Calculated properties

| crystal | symmetry | system | experimental value | method | remark | net magnetic moment [μB per atom] |
|---|---|---|---|---|---|---|
| FeO7RuY2 | #74 | - | - | r2SCAN+U | - | 0.18 |
| BaZnWF7 | P21/c | - | - | r2SCAN+U | - | 0.00 |
| EuPd2Si2 | #129 | - | - | r2SCAN+SOC | - | 1.36 |
| CrMn4Se8 | #166 | - | - | r²SCAN | - | 1.38 |
| AuCrO2 | #166 | - | - | r²SCAN | - | 0.00 |
| Mo3V13 | #38 | - | - | r²SCAN | - | 0.00 |
| CuNi4Pd5 | #123 | - | - | r²SCAN | the magnetic order is undecided | 0.42 |
| Na5InCl8 | Cmmm | - | - | r²SCAN | - | 0.00 |
| As4K4Ti2Zn | #111 | - | - | r²SCAN | the magnetic order is undecided | 0.18 |
| Ni3Pt5 | Cmmm | - | - | r²SCAN | - | 0.58 |
| CaO6SnTi2 | #26 | - | - | r²SCAN | - | 0.00 |
| Ge3O8Pb | #164 | - | - | r²SCAN | - | 0.00 |
| K3MoTe4 | I-43m | - | - | LAK | - | 0.12 |
| CrHf3N8Sc3 | #166 | - | - | BLYP | - | 0.16 |
| AlNiTa | #74 | - | - | r²SCAN | - | 0.11 |
| CaCoGe3 | #65 | - | - | r²SCAN | - | 0.00 |
| Mn2NiSn | #216 | - | Mn2NiSn (alloy, Fm-3m): saturation moment per atom 0.7 μB (3 K, SQUID M(H) extrapolated from 7 T to zero field) | GGA-PBEsol | not the ground state | 0.98 |
| Cu3MgAl2O6 | C2/m | - | - | r²SCAN | the magnetic order is undecided | 0.08 |
| BaSe4SnZn | #125 | - | - | r²SCAN | - | 0.00 |
| cinnabar-type HgSe | #154 | - | - | HSE06+D3 | - | 0.00 |
| Mn3Co4Ge | I4/mmm | +0.8% biaxial strain in the (100) plane | - | r²SCAN | - | 1.63 |
| FeTa2W | #123 | ferromagnetic (100) planes stacked antiferromagnetically | - | r²SCAN | - | 0.00 |
| LiO2Ta | #194 | - | - | r2SCAN+D4 | - | 0.00 |
| fcc Cd | - | - | - | r2SCAN+rVV10 | - | 0.00 |
| ClNdS | #129 | - | - | LDA (VWN) | - | 1.00 |
| C3Ta4 | #194 | - | - | GGA-PBEsol | - | 0.00 |
| Cu2(NO3)4·5H2O | #15 | - | - | r2SCAN+U+rVV10 | - | 0.00 |
| C2CuSZr4 | #187 | - | - | r²SCAN | - | 0.09 |
| AlB3Fe10 | #225 | - | - | r²SCAN | - | 1.67 |
| AuBiTi6 | #200 | - | - | r²SCAN | - | 0.00 |
| CoIn2Tb | #51 | - | - | r²SCAN | 4f moments left out; the magnetic order is undecided | 0.00 |
| alpha-MnO2 | - | - | - | optPBE-vdW | not the ground state | 1.00 |